Computed values

Task: estimate the r²SCANh result for AgK2F6 (space group No. 139).
Answer: volume 16 Å3/atom

Measurements on GeO2 (phase not stated) find a static permittivity of 7.44 (in the basal plane, 298 K, infrared).
Task: estimate the PBEsol result for β-cristobalite-type GeO2 (space group I-42d).
Answer: static dielectric constant ε0 5

Experiment gives Ir2La (Fd-3m) a volume of 18.92 Å³/atom (diffraction).
Task: estimate the PET-OMAD-S (machine-learned potential) result for C15 Ir2La.
Answer: volume 19 Å3/atom

Task: estimate the r2SCAN result for PdRhNiMn5 (space group No. 123).
Answer: volumetric mass density 7.96 g/cc, cohesion energy 4.11 eV atom⁻¹ and electronic DOS g(EF) 0.35 per eV per atom